As measured, Nb4Sn (phase not stated) has a Sommerfeld coefficient of 29 mJ/(mol K²) (8 K). With r2SCAN with the coupling to phonons, we obtain for Nb$_4$Sn (Cmmm) a Sommerfeld coefficient γ in r2SCAN of 24.77 mJ/(mol K²). In the lab, HfN (Fm-3m) shows a Sommerfeld coefficient of 2.72 mJ/(mol K²) (B1, low-temperature specific heat). Calculations on rock-salt hafnium(III) nitride with r2SCAN with the coupling to phonons yield a Sommerfeld coefficient γ in r2SCAN of 2.75 mJ/(mol K²). In experiments on Ti3AlC2 (P63/mmc), the Sommerfeld coefficient is 4.5 mJ/(mol K²) (MAX phase, low-temperature heat capacity). Calculations on titanium aluminium carbide 312 MAX phase with r2SCAN with the coupling to phonons yield a Sommerfeld coefficient γ in r2SCAN of 5.17 mJ/(mol K²). When PtGe (Pnma) is measured, the Sommerfeld coefficient is 1.39 mJ/(mol K²) (below 6 K, from the heat capacity, on a polycrystal). Calculations on MnP-type platinum monogermanide (Pnma) with r2SCAN with the coupling to phonons yield a Sommerfeld coefficient γ in r2SCAN of 1.51 mJ/(mol K²). In experiments on NbSi2 (P6222), the Sommerfeld coefficient is 3.45 mJ/(mol K²) (low-temperature specific heat). With r2SCAN with the coupling to phonons, we obtain for C40 niobium disilicide a Sommerfeld coefficient γ in r2SCAN of 3.14 mJ/(mol K²). When IrGe (Pnma) is measured, the Sommerfeld coefficient is 3.52 mJ/(mol K²) (below 6 K, from the heat capacity, on a polycrystal). Calculations on IrGe (Pnma) with r2SCAN with the coupling to phonons yield a Sommerfeld coefficient γ in r2SCAN of 4.44 mJ/(mol K²). Experimentally, Ni2ZrAl (Fm-3m) has a Sommerfeld coefficient of 13.668 mJ/(mol K²) (Heusler). Calculations on Heusler Ni$_2$ZrAl with r2SCAN with the coupling to phonons yield a Sommerfeld coefficient γ in r2SCAN of 14.64 mJ/(mol K²). Experiment gives LaPt3Si (P4mm) a Sommerfeld coefficient of 9 mJ/(mol K²) (specific heat). Calculations on LaPt3Si (P4mm) with r2SCAN with the coupling to phonons yield a Sommerfeld coefficient γ in r2SCAN of 11.62 mJ/(mol K²). In experiments on RuB2 (Pmmn), the Sommerfeld coefficient is 1.65 mJ/(mol K²) (from 0.085 to 3 K, from the heat capacity, on a polycrystal). Calculations on ruthenium diboride (RuB$_2$) (Pmmn) with r2SCAN with the coupling to phonons yield a Sommerfeld coefficient γ in r2SCAN of 1.77 mJ/(mol K²). Experimentally, ScC (Fm-3m) has a Sommerfeld coefficient of 6 mJ/(mol K²) (low-temperature specific heat). With r2SCAN with the coupling to phonons, we obtain for scandium monocarbide (ScC) (Pmmn) a Sommerfeld coefficient γ in r2SCAN of 2.75 mJ/(mol K²). Experimentally, SrBi3 (Pm-3m) has a Sommerfeld coefficient of 10.24 mJ/(mol K²) (from the heat capacity, on a single crystal). Calculations on SrBi3 (Pm-3m) with r2SCAN with the coupling to phonons yield a Sommerfeld coefficient γ in r2SCAN of 9.82 mJ/(mol K²). In the lab, NbC (Fm-3m) shows a Sommerfeld coefficient of 2.84 mJ/(mol K²) (nearly stoichiometric, composition closest to 1:1). With r2SCAN with the coupling to phonons, we obtain for rock-salt NbC (Fm-3m) a Sommerfeld coefficient γ in r2SCAN of 3.30 mJ/(mol K²). In experiments on LaIn3 (Pm-3m), the Sommerfeld coefficient is 6.28 mJ/(mol K²) (AuCu3 type). Calculations on LaIn$_3$ (Pm$\bar{3}$m) with r2SCAN with the coupling to phonons yield a Sommerfeld coefficient γ in r2SCAN of 8.66 mJ/(mol K²).